Computed values

With r2SCAN, we obtain for Ti2TaMo2 (R-3m) a second-order elastic constant C11 of 270 GPa, a second-order elastic constant C12 of 155 GPa, a second-order elastic constant C13 of 132 GPa, a second-order elastic constant C33 of 280 GPa, a second-order elastic constant C44 of 72.2 GPa and a second-order elastic constant C14 of 13.4 GPa.
Calculations on C11H14N4O2 (P1) with r²SCAN+rVV10 yield an energy above the convex hull of 237 meV/atom, an E_coh per atom of 4.73 eV atom⁻¹ and a theoretical density of 1.41 g/cm³.
Calculations on TlGaSSe (C2/m) (+3% uniaxial strain along [100]) with DD-r²SCANH yield a calculated lowest direct band-gap energy E_dir of 1.337 eV.
Calculations on P63mc GaN(10-10) on P-31m CaSb2O6(11-20), fit 2 with r²SCAN+rVV10 yield an interface separation energy of 2.71 J/m², a shortest film–substrate distance of 1.91 Å and an interfacial dipole energy of -0.696 eV.
Calculations on PtTe2 (P-3m1) with r2SCAN yield a unit-cell parameter a of 4.046 Å, a theoretical density of 9.559 g/cm³, an average nearest-neighbour interatomic distance of 2.706 Å, a shortest Pt–neighbor distance in the first coordination shell of 2.706 Å and a distance from Pt to its farthest first-shell neighbor of 2.706 Å. In experiments on it, a = 4.01, c = 5.201 Å (CdI2 type) and the density is 10.16 g/cm³ (moncheite).
Calculations on NaIrF6 (R-3) (+1.5% uniaxial strain along [1-100]) with PBEsol yield a mean density of states in a window of roughly ±0.2 eV centred on E_F of 0.961 states/eV per atom, a spin polarization P close to the Fermi level of -100 %, a largest on-site spin moment of 0.994 μ_B, a strain energy of 0.118 meV/atom and a σ (uniaxial, tension positive) of 0.106 GPa.
With r²SCAN, from the optical spectrum, we obtain for YGe4 (Cmmm) a plasma frequency of the conduction electrons of 5.86 eV.
With r2SCAN, we obtain for Hf4FeCu (P4/mmm) a D(E_F) with spin-orbit interaction of 0.71 per eV per atom and an E_coh with spin-orbit coupling of 5.51 eV atom⁻¹.
With G0W0+BSE, we obtain for Sc2Si4O11 (P-1) a lowest direct exciton binding energy of 1.948 eV, an E_opt (first bright exciton) of 5.819 eV and a 589 nm refractive index with excitonic contributions included of 1.605.
With r2SCAN, we obtain for Ca2Pt4AlSi3 (P-4m2) a density of electronic states at ε_F of 0.51 per eV per atom.
Calculations on C14H20ClIrN2S (P-1) with r²SCAN+rVV10 yield a valence-band hole effective mass at an angle of 2° to a of 3.6 m_0 and a valence-band hole effective mass at an angle of 5° to the reciprocal axis c* of 21 m_0.
With r2SCAN, we obtain for Ba2PtIn (Amm2) an unscreened free-carrier plasma energy ħω_p of 3.06 eV, a minimum unscreened ħω_p over polarizations of 1.76 eV, a lowest plasmon energy of 6.67 eV, a −ε′/ε″ (633 nm) of 0.00, a solar absorptance of an opaque sample of 49 % and a T_vis of a 10 nm film of 40 %.
Calculations on As4SO7 (P-1) with rev-vdW-DF2 yield a calculated E_g of 2.51 eV.
With r²SCAN+U+rVV10, we obtain for Mn3WO6 (R3) a maximum local magnetic moment of 4.17 μ_B, a magnetic polarization J of 0.51 T and an energetic preference for ferromagnetism over the lowest-lying alternative ordering of -35 meV per magnetic atom. Experimentally, Mn3WO6 (R3) has an ordered moment of 4.2 μB (Ni3TeO6-type, for Mn, 5 K, neutron powder diffraction).
Calculations on RbPaPuO6 (Imma) with r2SCAN yield an effective mass of electrons of 5.80 m_0.
With r²SCAN+rVV10, we obtain for the Hf2AlN MAX phase(10-12) surface a surface formation energy of 2.23 J/m².
With r2SCAN, we obtain for TiCu6Zn6 (Immm) a ρλ along the worst axis of 21.0 ×10⁻¹⁶ Ω m².
Calculations on electrons in ZnGe2F6 (C2/c) with HSE06 + spin-orbit coupling yield a Seebeck coefficient at 900 K and a carrier concentration of 1e+18 cm⁻³ of -811 μV K⁻¹, a Seebeck coefficient at 900 K and a carrier concentration of 1e+19 cm⁻³ of -612 μV K⁻¹, a Seebeck coefficient at 900 K and a carrier concentration of 1e+20 cm⁻³ of -414 μV K⁻¹ and a Seebeck coefficient at 900 K and a carrier concentration of 1e+21 cm⁻³ of -213 μV K⁻¹.
Calculations on Sr3Zn3BiAs2H3 (R3) (at 10 GPa) with HSE06 yield a calculated E_g of 1.77 eV.
With r²SCAN on a learned potential's paths, we obtain for O vacancy (V_O) diffusion in ruthenium dioxide (P42/mnm) (path: the easiest) a diffusion energy barrier of 1.69 eV.
With HSE06, we obtain for Li2TlCoO4 (I-42m) a largest magnitude of the magnetisation integrated over one Co-centred atomic sphere of 2.92 μ_B and a largest magnitude of the magnetisation integrated over one O-centred atomic sphere of 0.18 μ_B.
Calculations on Y13Co2 (P-1) with r2SCAN yield a shear modulus G of 23.1 GPa, a tensile modulus of 57.8 GPa, a Poisson coefficient of 0.25, a theoretical density of 4.61 g/cm³, a bulk modulus of elasticity of 38.8 GPa and a universal anisotropy index A^U of 0.36.
Calculations on Sc4Ir2Cu3 (P-3m1) with r2SCAN yield a ρλ along the worst axis of 18.9 ×10⁻¹⁶ Ω m².
With r²SCAN+rVV10 shifted to the HSE06 gap, we obtain for Na2BeBr4 (Pnma) a photon energy at which the direct absorption coefficient reaches 1 μm⁻¹ of 6.03 eV, a calculated absorption edge offset above E_g of 0.11 eV, a photon energy at which the direct absorption coefficient reaches 10 μm⁻¹ of 6.75 eV, an absorption coefficient at 589 nm from direct transitions of 0.00 per μm and a η_max of an ideal 0.5 μm thick solar cell (direct transitions only) of 0.0 %.